Simulation summary

With r2SCAN+rVV10, we obtain for a CdSe(110) [F-43m]/Dy2O3(110) [Ia-3] junction a separation work of 0.681 J/m², a shortest distance across the interface of 2.20 Å and an interface dipole (ID) of 1.42 eV.
Calculations on tetragonal Ho2MgGe2 in P4/mbm, tetragonal with DFT (r2SCAN) (remark: metallic, and in good metals electrons carry most of the heat) yield an electronic thermal conductivity from the Wiedemann–Franz law at 300 K of 21 W/(m·K), a Pugh ratio (K/G) of 1.27, a speed of sound (longitudinal) of 4.68 km s⁻¹, a shear sound velocity of 2.90 km s⁻¹, a mean sound velocity vm of 3.20 km s⁻¹, a Debye temperature θD of 340 K and a κ_min of 0.75 W/(m·K).
Calculations on a freestanding sheet of monoclinic TeSe2 in C2/m, monoclinic (1 layer) with PET-MAD-S 1.6+D3(BJ) (machine-learned potential) yield a cleavage energy of 0.36 J/m².
With DFT (r2SCAN), we obtain for RbV3O8 in P21/m a ρ of 3.66 g/cm³, a formation energy with respect to competing phases of -9 meV atom⁻¹ and a cohesive energy of the solid of 5.65 eV/atom.
With r2SCAN+rVV10, we obtain for the VN(110)–Rh(001) interface an ideal work of separation (W_sep) of 4.08 J/m², a Wad (capped at 2γ_metal) of 4.08 J/m², a θc of 71 degrees and a separation between the metal and substrate slabs of 1.72 Å.
With DFT (r2SCAN), we obtain for orthorhombic YZn in Cmcm, orthorhombic a volume per atom of 23.4 Å^3/atom. As measured, YZn (Pm-3m) has a volume of 22.90 Å³/atom (diffraction).
Calculations on a (10-10) slab of MgRh2 (about 13 Å thick, with Al for the outermost Mg) with hybrid DFT (HSE06) yield a computed electronic band gap of 0.00 eV.
Calculations on CuAsSe in Pnma with DFT (r2SCAN) yield an absorptance averaged over the solar spectrum in the opaque limit of 62 %, a visible light transmission (VLT) through a 10 nm film of 34 %, a hyperbolic window width of 0.00 eV and a mean imaginary dielectric constant ε₂ due to interband transitions at wavelengths of 800 to 2500 nm of 9.6.
Calculations on Al4SSe5 in C2/m with DFT (PBEsol) yield a volume per atom of 20.3 Å^3/atom.
With DFT (r2SCAN), we obtain for La2Ir3AgGe4 in P-4m2 a real part of the dielectric function at 633 nm of -3.4 and an ε″(633 nm) of 11.
Calculations on the point defect Ba(K) in orthorhombic K2AlF5·H2O in Cmcm, orthorhombic (in the growth that favours it most) with r2SCAN with HSE06 band edges yield a formation energy (charge +1, Fermi level at VBM) of -3.46 eV and a formation energy (charge -1, Fermi level at VBM) of 10.25 eV.
Calculations on tetragonal FeAs2O4 in P4_2/mbc, tetragonal with r2SCAN+U shifted to the HSE06 gap yield a long-wavelength index of refraction of 1.99, a high-frequency dielectric constant of 3.94, a n(589 nm) of 2.05, a Δn(λ → ∞) of 0.094, a birefringence value (Δn) at λ = 589 nm of 0.099 and an Abbe number of 20.
With r2SCAN+rVV10, we obtain for a Pd(111) [Fm-3m]/ScAlO3(110) [Pnma] junction, lattice match 3 a shortest distance across the interface of 2.01 Å and an interface dipole (ID) of 0.433 eV.
Calculations on tetragonal ScHfRh in P4/nmm, tetragonal with DFT (r2SCAN) yield a site-projected magnetic moment of Sc of 0.34 Bohr magnetons and a site-projected magnetic moment of Rh of 0.13 Bohr magnetons.
Calculations on orthorhombic MoO(PO4) in Fdd2, orthorhombic with r2SCAN+U (remark: Some of its fitted couplings may be false, so none of these values can be relied on) yield a Weiss temperature of -4.9 K. Experimentally, MoO(PO4) (P4/n) has a Curie-Weiss temperature of -4 K (give or take 1, in the basal plane, from the magnetic susceptibility, on a single crystal).
Calculations on triclinic MoC4O4F6 in P-1, triclinic with r2SCAN+U+rVV10 yield a Pugh ratio (K/G) of 2.17, a speed of sound (longitudinal) of 2.90 km s⁻¹, a shear sound velocity of 1.55 km s⁻¹, a mean sound velocity vm of 1.73 km s⁻¹, a Debye temperature θD of 222 K and a κ_min of 0.62 W/(m·K).
Calculations on CoGaV3Se8 in R3m with DFT (r2SCAN) yield a minimum Co–Se interatomic distance of 2.40 Å, a minimum Ga–Se interatomic distance of 2.40 Å and a minimum V–Se interatomic distance of 2.40 Å.
Calculations on the Be(Al)–Zn(Al) pair in AlN (aluminium nitride) with hybrid DFT (HSE06) (remark: another spin is within 0.1 eV) yield a net spin moment at charge +1 of 1 Bohr magnetons and a net spin moment at charge 0 of 0 Bohr magnetons.
Calculations on BaSr3Zr4Se12 in Pm with DFT (r2SCAN) yield an Eg (r2SCAN, no SOC) of 0.47 eV.
With r2SCAN+U, we obtain for triclinic Cu3VO5 in P-1, triclinic a volume per atom of 12.0 Å^3/atom.
With DFT (r2SCAN), we obtain for the point defect Va(N)[0] in rhombohedral ordered Hf0.75Ti0.25N in R-3m, rhombohedral (N-rich) a formation energy of 3.31 eV.
Calculations on tetragonal Mg4Sb2O in I4/mmm, tetragonal with DFT (r2SCAN) yield a convex hull distance ΔE_hull of 102 meV atom⁻¹, a cohesive energy of the solid of 3.23 eV/atom, a ρ of 4.40 g/cm³ and a heat of formation with spin-orbit effects included of -1.116 eV/atom.
Calculations on the O 1s core level of Ba2In2O5 in Ima2 (reference: IrO2, in space group 136) with DFT (r2SCAN) yield a core-electron binding energy (CEBE) measured from the VB top of 528.12 eV, a core-level shift of -1.88 eV, an initial-state CLS of -3.15 eV and a screening contribution to ΔEB of 1.27 eV.
With r2SCAN shifted to the HSE06 gap, we obtain for orthorhombic CaCu2O3 in Pmmn, orthorhombic a computed optical absorption onset relative to Eg of 0.22 eV, a direct absorption edge (α = 10 μm⁻¹) of 3.52 eV, a linear absorption coefficient (direct transitions, 589 nm) of 0.00 per μm and a η_max of an ideal 0.5 μm thick solar cell (direct transitions only) of 1.2 %.